{"formula": "Na4Cd3Se5", "sg": "Pnma", "xc": "r²SCAN+rVV10", "VB1–VB2 splitting [eV]": 0.00}
{"formula": "K3Nd3PaS8", "sg": "R-3m", "xc": "r²SCAN+rVV10", "ΔH_f [eV per atom]": -2.1}
{"formula": "Y2Fe2C3", "sg": "C2/m", "xc": "r2SCAN", "shear elastic modulus [GPa]": 66.2, "modulus of elasticity [GPa]": 170, "Poisson ratio": 0.29, "calculated density [g/cm3]": 5.86, "K [GPa]": 129, "Ranganathan–Ostoja-Starzewski anisotropy index": 0.94}
{"formula": "Sc2VTe4", "sg": "Cm", "xc": "r²SCAN+rVV10", "3d orbital population per Sc atom (occupied states)": 1.7, "centre of gravity of the occupied Sc 3d states with respect to the top of the valence band [eV]": -2.51, "3d orbital population per V atom (occupied states)": 3.8, "centre of gravity of the occupied V 3d states with respect to the top of the valence band [eV]": -1.05, "5s orbital population per Te atom (occupied states)": 1.8, "centre of gravity of the occupied Te 5s states with respect to the top of the valence band [eV]": -11.10}
{"formula": "CoPd3Se4", "sg": "P42/m", "case": "double counting: fixed, bands: r2scan, kelvin: 600", "xc": "r²SCAN+DMFT at 600 K with a fixed double counting", "spectral weight on magnetic ions normalised to the total at the poorer edge of the DMFT energy gap, assigned 0 if there is no gap or a broad band sets it [%]": 0.00}
{"formula": "Ag2PdF5", "sg": "Immm", "xc": "r2SCAN", "shear elastic modulus [GPa]": 15.8, "modulus of elasticity [GPa]": 43.9, "Poisson ratio": 0.39, "calculated density [g/cm3]": 6.14, "K [GPa]": 61.1, "Ranganathan–Ostoja-Starzewski anisotropy index": 5.6}
{"formula": "Y3GaO6", "sg": "Cmc21", "xc": "HSE06", "calculated energy band gap [eV]": 5.5, "measured": "band gap 5.49 eV (powder, UV-visible absorption)"}
{"formula": "calcium dioxide", "sg": "Pna21", "xc": "r2SCAN", "calculated energy band gap [eV]": 4.1}
{"formula": "La2AuGa12", "sg": "P4/nbm", "xc": "r2SCAN", "zz component of the La electric-field-gradient tensor in its principal axis system [×10²¹ V/m²]": -0.67, "size of the La NMR quadrupolar coupling C_Q [MHz]": 3.36, "highest La NQR frequency [MHz]": 0.716}
{"formula": "Mg3Ti2VN6", "sg": "P-1", "xc": "r2SCAN", "calculated rate of change of the minimum vertical gap with the natural logarithm of volume [eV]": -1.31, "logarithmic volume derivative of the magnetic moment": 1.02, "K [GPa]": 187}
{"formula": "perovskite lanthanum tungsten nitride", "case": "conduction-band electrons", "xc": "HSE06+SOC", "(PF/τ)_max (300 K) [×10¹⁰ W/(m K² s)]": 17, "(PF/τ)_max (600 K) [×10¹⁰ W/(m K² s)]": 41, "(PF/τ)_max (900 K) [×10¹⁰ W/(m K² s)]": 68}
{"formula": "BiCu2F8", "sg": "I422", "xc": "r2SCAN", "size of the spin moment per copper atom with spin-orbit interaction included [μ_B]": 0.44, "total spin magnetization with SOC [μB per formula unit]": 1.00}
{"formula": "Sr3In2P4", "sg": "Pnnm", "case": "Sr vacancy, 4g position, fractional coordinates 0.29, 0.2, 0, growth environment where the defect forms most readily", "xc": "r²SCAN+rVV10 with HSE06 band edges", "remark": "further charges may be stable", "defect formation energy at the valence band maximum (q = -1) [eV]": 3.07, "defect formation energy at the valence band maximum (q = -2) [eV]": 3.28}
{"formula": "Sc6ZnTe2(10-10)", "sg": "P-62m", "xc": "RPBE", "adsorption energy of atomic hydrogen at the GGA-RPBE level [eV]": -1.09, "adsorption energy of atomic sulfur at the GGA-RPBE level [eV]": -3.59, "ΔE_H* − ΔE_S* (RPBE) [eV]": 2.50}
{"formula": "C6Al2Cl10N2S4", "sg": "P-1", "case": "under 1.5 GPa pressure", "xc": "HSE06+D3(BJ)", "calculated smallest direct gap [eV]": 1.499, "m_h* (harmonic average over directions) [m_0]": 3.547}
{"formula": "4H-zinc(II) sulfide", "sg": "P63mc", "xc": "r2SCAN", "remark": "signs depend on the cell's orientation", "second-order non-linear optical coefficient d33 [pm/V]": 11.4, "second-order non-linear optical coefficient d31 [pm/V]": -4.97}
{"formula": "YRuGa5", "sg": "P4/mmm", "xc": "r2SCAN", "λ_dip (reflectance) [nm]": 530, "minimum reflectance of the dip [%]": 48}
{"formula": "pseudobrookite-type magnesium dititanate", "xc": "r²SCAN0", "K_0 [GPa]": 193, "measured": "bulk modulus 158 GPa (karrooite (pseudobrookite type), disordered cations, K' fixed at 4, high-pressure X-ray diffraction)"}
{"formula": "LiBa2O6Br", "sg": "Fm-3m", "xc": "LDA", "remark": "without LO-TO splitting", "top zone-centre optical mode [cm⁻¹]": 598}
{"formula": "Tb4OsBr4", "sg": "C2/c", "xc": "r²SCAN+rVV10", "ΔH_f [eV per atom]": -1.5}
{"formula": "Ga5P3Te2S", "sg": "Pmm2", "xc": "r2SCAN", "ΔH_f [eV per atom]": -0.5}
{"formula": "La2Au6Al3", "sg": "R-3c", "xc": "r2SCAN", "remark": "metallic, and in good metals electrons carry most of the heat", "B/G ratio": 3.24, "longitudinal sound velocity v_L [km/s]": 3.71, "speed of sound (transverse waves) [km/s]": 1.74, "average speed of sound [km/s]": 1.96, "Θ_D [K]": 214, "κ_L,min [W/m·K]": 0.54}
{"formula": "BiGaO2S", "sg": "P4mm", "xc": "r²SCAN+SOC", "n_i at 900 K [cm⁻³]": 2e+15}
{"formula": "C13H17NO4", "sg": "P-1", "xc": "r²SCAN+rVV10", "VB1–VB2 splitting [eV]": 0.16}
{"formula": "lithium indium double molybdate", "sg": "C2/c", "case": "T/K = 600", "xc": "r2SCAN", "κ_L,a [W/m·K]": 2.0, "κ_L,b [W/m·K]": 1.9, "c-axis phonon thermal conductivity k_ph [W/m·K]": 2.6}
{"formula": "rock-salt ScN", "sg": "Fm-3m", "xc": "HSEsol", "calculated energy band gap [eV]": 0.8, "measured": "band gap 0.9 eV"}
{"formula": "GaAl2B2As5", "sg": "R3m", "xc": "r2SCAN", "frequency of the lowest Γ-point optical mode (negative values denote imaginary frequencies) [cm⁻¹]": 55.23, "average κ_L at 300 K [W/m·K]": 28.38, "basal-plane (⊥ c) lattice thermal conductivity at T = 300 K [W/m·K]": 33.52, "direction-averaged lattice contribution to the thermal conductivity at 300 K with every element isotopically pure [W/m·K]": 28.86}
{"formula": "BaSrSi4O4N4", "sg": "P1", "xc": "r2SCAN", "elastic modulus c11 [GPa]": 255, "elastic modulus c12 [GPa]": 41.1, "elastic modulus c13 [GPa]": 60.2, "elastic modulus c22 [GPa]": 255, "elastic modulus c23 [GPa]": 50.3, "elastic modulus c33 [GPa]": 185}
{"formula": "ReFeP", "sg": "Pnma", "xc": "r2SCAN", "ΔH_f [eV per atom]": -0.3}
{"formula": "ScPtZn4", "sg": "P6/mmm", "xc": "r2SCAN", "density of states at the Fermi level with spin-orbit coupling [per eV per atom]": 0.39, "cohesive energy including spin-orbit coupling [eV per atom]": 3.00}
{"formula": "Cs3Mo2Cl9", "sg": "P63/mmc", "xc": "r²SCAN+U+rVV10", "shear elastic modulus [GPa]": 9.0, "modulus of elasticity [GPa]": 22.7, "Poisson ratio": 0.26, "calculated density [g/cm3]": 3.70, "K [GPa]": 15.9, "Ranganathan–Ostoja-Starzewski anisotropy index": 0.22}
{"formula": "Hf3Zn3N", "sg": "Fd-3m", "xc": "r2SCAN", "remark": "without LO-TO splitting", "top zone-centre optical mode [cm⁻¹]": 566}